First-principles data

DFT (r2SCAN) predicts that MgZr3Pd4 in I4/mmm has a magnetic moment of 0.00 μB per atom. DFT (r2SCAN) predicts that WCrCoCaSe6 in P3m1, no. 156 (remark: the magnetic order is undecided) has a magnetic moment of 0.30 μB per atom. DFT (r2SCAN) gives Ni7AlAs2 in I4/mmm a magnetic moment of 0.00 μB per atom. r²SCAN+U predicts that LiFePO4 (lithium ferrophosphate) in Pnma, no. 62 has a magnetic moment of 0.00 μB per atom. As measured, LiFePO4 (Pnma) has a saturation moment per atom of 0.6286 μB (orthorhombic olivine, single crystal, in a saturating field, 5 K, pulsed-field magnetization). DFT (PBEsol) predicts that CoMo in P4/mmm, no. 123 (in the MoIr lattice) has a magnetic moment of 0.00 μB per atom. BEEF-vdW gives LaNi7O12 in Im-3 (at 3 GPa) a magnetic moment of 0.24 μB per atom. r²SCANh predicts that AlMn2Na5F12 in P-1, no. 2 has a magnetic moment of 0.00 μB per atom. DFT (r2SCAN) gives LiNO3 (lithium nitrate) in R-3c, no. 167 a magnetic moment of 0.00 μB per atom. DFT (r2SCAN) predicts that CoFe in Amm2, no. 38 (remark: doubtful: it relaxed to a cell whose proportions differ from the given one's by over 8%) has a magnetic moment of 2.30 μB per atom. Measurements on CoFe (ordered CsCl type, Pm-3m) find a saturation moment per atom of 2.5 μB (298 K, atomically ordered, approximate value). DFT (r2SCAN) gives AlFe2 in I4/mmm, no. 139 a magnetic moment of 1.63 μB per atom. HISS predicts that PtPd2V in P4/mmm, no. 123 (-2.4% (100) biaxial strain) (remark: doubtful: the cells may be in different spin or electronic states, so their differences needn't come from the stated change) has a magnetic moment of 0.45 μB per atom. DFT (r2SCAN) predicts that Bi3Sr7O2 in I4/mmm, no. 139 has a magnetic moment of 0.00 μB per atom.